crystal	symmetry	system	functional	remark	result	experimental value
tetragonal barium molybdate(VI)	-	-	GW (G₀W₀@r2SCAN)	-	calculated E_gap 6.61 eV	optical gap 4.43 eV (at an unstated temperature, by optical absorption, on a single crystal)
YbMo2Al4	I4/mmm	-	r2SCAN	-	ρλ product along the least favorable axis 19.4 ×10⁻¹⁶ Ω m²	-
SrMoO2N	P4/mmm	-	r2SCAN	-	E_f -2.05 eV atom⁻¹	-
AgSiF5	C2/c	-	r2SCAN	without LO-TO splitting	ω_max(Γ) 802 1/cm	-
Cd2FeSbO6	R3	-	r2SCAN+U	-	conduction-band effective mass 0.29 m0	-
Sr3S2Te	P-3m1	-	PBEsol+D3(BJ)	-	softest optical mode frequency at q = 0 (negative if unstable) 83.25 1/cm	-
Pt(111) on HfGeO4(112) (scheelite structure)	-	-	r2SCAN+rVV10 with HSE06 band edges	-	Schottky barrier to the conduction band 3.28 eV	-
MnPd2Pb	Fm-3m	on the lattice of MnPd2Sn	r2SCAN+rVV10	-	net magnetic moment μ 1.09 μ_B/atom	-
aluminum oxide chloride	Pca21	-	r2SCAN+rVV10 shifted to the HSE06 gap	-	long-wavelength limit of the optical refractive index n∞ 1.63; optical permittivity ε_opt 2.64; RI at 589 nm 1.64; long-wavelength Δn 0.074; 589 nm birefringence 0.079; constringence 55	-
Zn2VO4	Imma	-	r2SCAN+U	-	energy separation to the next valence band of the same spin 0.00 eV	-
CoNiRhPt	I-4m2	-	r2SCAN	-	logarithmic volume derivative of the magnetic moment 0.48; modulus of hydrostatic compression 229 GPa	-
BaGaAl3	I4mm	-	r2SCAN	-	mean imaginary part of the interband dielectric function from 800 to 2500 nm 24	-
Pd7Se2	P21/c	neutral Pd monovacancy (VPd), site 4e at 0.47 0.6 0.65, Pd-rich	r2SCAN	-	formation enthalpy 0.40 eV	-
amorphous Nd0.6Ti0.4O1.7 on GaN	-	-	r2SCAN with hybrid band edges	a learned potential made the glass; 4f levels left out	hole tunneling barrier 0.632 eV	-
La4MgTi3O12	P-1	-	r2SCAN+U	-	45 component of the elastic stiffness tensor in Voigt notation -0.4 GPa; 46 component of the elastic stiffness tensor in Voigt notation 5.3 GPa; 56 component of the elastic stiffness tensor in Voigt notation 6.4 GPa	-
amorphous silicon calcium oxynitride (Si0.84Ca0.16O1.384N0.304)	-	-	r2SCAN+rVV10	a learned potential made the glass	glass-limit thermal conductivity at 300 K from Cahill's formula 1.1 W m⁻¹ K⁻¹; high-T Cahill-Watson-Pohl minimum thermal conductivity 1.3 W m⁻¹ K⁻¹; longitudinal sound velocity vl 6.43 km s⁻¹; transverse sound velocity 3.70 km s⁻¹	-
BaGeSb2	I-42d	-	HSE06+D3	-	volume 32.1 Å^3/atom	-
SrNbIr2Al	I-4m2	-	r2SCAN	-	size of the Nb NMR quadrupolar coupling CQ 33.3 MHz; highest zero-field quadrupole resonance frequency of the Nb nuclei 5.55 MHz; Vzz(Al) 0.64 ×10²¹ V/m²; (Vxx − Vyy)/Vzz at the Al site 0.00; size of the Al NMR quadrupolar coupling CQ 2.27 MHz; highest zero-field quadrupole resonance frequency of the Al nuclei 0.681 MHz	-
AgAlCl5	C2/c	-	r2SCAN+rVV10	-	specific heat capacity at constant volume cV (T = 298 K) 0.509 J g⁻¹ K⁻¹	-
MgHf2ZrN	P4/mmm	-	r2SCAN	-	ρλ product along the least favorable axis 16.0 ×10⁻¹⁶ Ω m²	-
CsS2AtO8	C2/m	-	r2SCAN	-	S–O nearest-neighbor distance 1.44 Å; At–O nearest-neighbor distance 2.21 Å; Cs–O nearest-neighbor distance 3.22 Å	-
Sr2ZnBi2	Pbcm	-	r2SCAN+rVV10	-	11 component of the elastic stiffness tensor in Voigt notation 63.5 GPa; 12 component of the elastic stiffness tensor in Voigt notation 20.5 GPa; 13 component of the elastic stiffness tensor in Voigt notation 17.5 GPa; 22 component of the elastic stiffness tensor in Voigt notation 73.8 GPa; 23 component of the elastic stiffness tensor in Voigt notation 21.0 GPa; 33 component of the elastic stiffness tensor in Voigt notation 57.6 GPa	-
Rb3TiSe3	C2/m	-	HSE06	-	calculated E_gap 1.98 eV	-
La2Ir3ZnGe4	C222	-	r2SCAN+SOC	-	D(E) averaged from about 0.4 eV below to about 0.4 eV above EF 0.552 states/eV per atom	-
Y3Sc4S8	C2/m	-	r2SCAN	-	46 component of the elastic stiffness tensor in Voigt notation 0.4 GPa	-
Hf2SnS5Te	P3m1	+1.5% biaxial strain in the (0001) plane	r2SCAN+D3(BJ)	doubtful: the average over energy may be far from the value at the Fermi level itself, and can even change the other way	D(E) averaged from about 0.2 eV below to about 0.2 eV above EF 0.096 states/eV per atom	-
Ca2MnO3	Immm	-	r2SCAN+U	-	incompressibility 128 GPa	-
Na2PuSnCl8	P2/m	-	r2SCAN+U	-	Pu 6d orbital occupancy per atom 1.7; Pu 5f orbital occupancy per atom 5.2; Pu 5f-band center vs. VBM (occupied states) -1.03 eV; Sn 5s orbital occupancy per atom 1.5; Sn 5s-band center vs. VBM (occupied states) -5.93 eV; Sn 5p orbital occupancy per atom 1.5	-
C2H4CuN8O2(100) surface	P-1	terminated by H over 2 N	r2SCAN+rVV10	-	magnetic moment within the atomic spheres of the uppermost Cu atoms 0.68 Bohr magnetons	-
YZrTaN3	P21/m	-	r2SCAN	-	ρλ product along the least favorable axis 41.7 ×10⁻¹⁶ Ω m²	-
SrCmVO4	Aem2	-	r2SCAN+U	-	Vzz(Sr) -5.04 ×10²¹ V/m²; (Vxx − Vyy)/Vzz at the Sr site 0.14; size of the Sr NMR quadrupolar coupling CQ 37.2 MHz; highest zero-field quadrupole resonance frequency of the Sr nuclei 6.19 MHz; Vzz(V) 5.52 ×10²¹ V/m²; (Vxx − Vyy)/Vzz at the V site 0.76	-
HfTi2SiC4(11-20) surface	P3m1	6.7 Å film	HISS	-	calculated E_gap 1.82 eV	-